Compound; Symmetry; System; Functional; Remark; Result; observed
calcite-type AlBO3; R-3c, no. 167; temperature: 300; Boltzmann equation in PET-MAD, on a structure that the potential relaxed and DFT didn't; -; "average κL at 300 K (MLIP, BTE) 40.50 W m⁻¹ K⁻¹; lattice thermal conductivity (LTC) along the highest-LTC direction, MLFF-based BTE, 300 K 40.89 W m⁻¹ K⁻¹; lowest directional lattice thermal conductivity at 300 K from the Boltzmann transport equation with a machine-learning interatomic potential 39.71 W m⁻¹ K⁻¹; κL,max/κL,min at 300 K (MLIP, BTE) 1.03; average isotopically pure lattice thermal conductivity at 300 K (BTE, machine-learning potential) 41.07 W m⁻¹ K⁻¹; avg. phonon linewidth/frequency (300 K, BTE, ML potential) 0.59 %"; -
La2FeSbO7; Imma, no. 74; -; r2SCAN+U; -; "Fe-site Vzz -5.53 ×10²¹ V/m²; EFG asymmetry parameter η at the Fe site 0.42; Sb-site Vzz 12.5 ×10²¹ V/m²; EFG asymmetry parameter η at the Sb site 0.25; Sb NQCC (absolute value) 164 MHz; highest NQR transition frequency for Sb 48.6 MHz"; -
MgBeSe2; Cm, no. 8; holes; r2SCAN with spin–orbit coupling; -; "absolute Seebeck coefficient S(T = 600 K) at doping level N = 1e+18 cm⁻³ 625 μV/K; absolute Seebeck coefficient S(T = 600 K) at doping level N = 1e+19 cm⁻³ 428 μV/K; absolute Seebeck coefficient S(T = 600 K) at doping level N = 1e+20 cm⁻³ 243 μV/K; absolute Seebeck coefficient S(T = 600 K) at doping level N = 1e+21 cm⁻³ 106 μV/K"; -
Ba7Tc8O24; Pm-3m; double counting: following, bands: r2scan, kelvin: 600; r2SCAN+DMFT at 600 K, paramagnetic; -; "paramagnetic DMFT band gap 0.0 eV; instantaneous local moment (DFT+DMFT) 2.4 Bohr magnetons"; -
In2GeTe; I-42d; +1.6% biaxial strain in the (001) plane, other dimensions held; DFT (r2SCAN); -; "E(ε) − E(0) 4.811 meV atom⁻¹; mean in-plane stress σ∥ (positive = tensile) 1.402 GPa"; -
La2PdAu; P21/m; -; DFT (r2SCAN); -; "bare intraband plasma frequency ħω_p 4.24 eV; lowest bare plasma energy over all polarisations 3.92 eV; lowest plasmon energy 11.77 eV; −ε1/ε2 at 633 nm 0.34; solar absorptance of an opaque sample 42 %; visible transmittance T_vis at a film thickness of 10 nm 40 %"; -
CeU2O7; C2/m, no. 12; -; hybrid DFT (HSE06); -; maximum absolute local magnetic moment on U (atomic-sphere integration) 0.85 Bohr magnetons; -
cubic LuPd(111) on top of cubic Pd(111); -; -; r2SCAN+rVV10; -; "work of separation 3.79 J/m2; closest atomic contact across the interface 2.42 Å; work function difference (LuPd minus Pd) -2.56 eV"; -
BiI3; P-31m, no. 162; substitutional Pb impurity at the Bi site (Pb_Bi), Δμ from equilibrium with the host's decomposition products; r2SCAN+rVV10 with HSE06 band edges; -; midgap formation energy 0.58 eV; -
BaAgTeF; P4/nmm; (100) surface, ending in BaAgTeF over BaAgTeF; r2SCAN+rVV10; -; computed band gap energy at the crystal face 1.64 eV; -
6H SiC(0001)B with a rhombohedral CaSnO3(01-12) overlayer; -; -; r2SCAN+rVV10 with HSE06 band edges; -; "band offset VBM(CaSnO3) − VBM(SiC) -1.93 eV; band offset CBM(CaSnO3) − CBM(SiC) -0.0382 eV"; -
Y2CrN4; P21/m; -; r2SCAN with spin–orbit coupling; -; "intrinsic Seebeck coefficient along the direction of highest electrical conductivity at 900 K 198 μV/K; intrinsic Seebeck coefficient along the second most conductive axis at 900 K -446 μV/K; Seebeck coefficient S of the undoped material at 900 K along the principal axis of lowest conductivity -156 μV/K"; -
Cd4SiAs4; P-421c; -; hybrid DFT (HSE06); -; computed energy gap 0.40 eV; -
K2(HCO3)F·H2O; P21/m, no. 11; -; DFT (r2SCAN); -; "modulus of rigidity (G) 7.8 GPa; tensile modulus 21.5 GPa; ν 0.37; mass density 2.10 g/cm3; K 27.5 GPa; A^U 6.3"; -
Hg3CdSe4; Pmn21; -; r2SCAN+rVV10; -; computed band-gap energy (incl. SOC) 0.00 eV; -
cobalt-boron-phosphorus glass (74 at.% Co, 20 at.% B and 6 at.% P); -; -; DFT (r2SCAN); "a learned potential made the glass; this method failed its lab check"; phonon contribution to the thermal conductivity at 300 K 0.92 W m⁻¹ K⁻¹; -
Ga4Se3; Pnnm, no. 58; -; r2SCAN+rVV10; -; "mass density 5.41 g/cm3; decomposition energy (negative if stable) 99 meV atom⁻¹; atomization energy per atom 3.37 eV per atom"; -
(SF3)(BF4); P23, no. 195; treated as non-magnetic; r2SCAN+rVV10; -; average volume per atom 14.6 Å3/atom; (SF3)(BF4) (Pnma): volume 13.77 Å³/atom (diffraction)
MgB2S4; P21/c, no. 14; -; DFT (r2SCAN); -; "average QTAIM charge of Mg 1.70 e; average QTAIM charge of B 1.65 e; average QTAIM charge of S -1.25 e"; -
ordered Ag3In0.5Al0.5; P4/mmm, no. 123; substitutional Pb impurity at the Ag site (Pb_Ag) (next to 8 Ag, 2 Al and 2 In), 1 of 24 replaced; hybrid DFT (HSE06); -; average DOS within approximately ±0.4 eV of the Fermi level 0.251 states/eV per atom; -
Pd2InAl; Fm-3m; -; DFT-PBEsol; -; "lowest ω_opt(Γ) (< 0 if imaginary) 108.5 cm⁻¹; λ 0.618; electron mean free path at 300 K 10.08 nm"; -
AlB3Sb3As; Pm; -; DFT (r2SCAN); -; average volume per atom 19.5 Å3/atom; -
Mg2VN3; Cmc21, no. 36; native vanadium interstitial; DD-RSH-CAM; further charges may be stable; "(3+/4+) charge transition level above the VBM 0.91 eV; (3+/4+) charge transition level below the CBM 2.84 eV; (2+/3+) charge transition level above the VBM 1.33 eV; (2+/3+) charge transition level below the CBM 2.42 eV; (1+/2+) charge transition level above the VBM 2.63 eV; (1+/2+) charge transition level below the CBM 1.11 eV"; -
SnNb5Se8; C2/m, no. 12; -; G0W0@r2SCAN; -; "Fermi-level band narrowing in r2SCAN-based single-shot GW 0.00 %; occupied quasiparticle bandwidth from one-shot GW on r2SCAN 6.86 eV; G0W0 quasiparticle weight at the Fermi level (r2SCAN starting point) 0.678"; -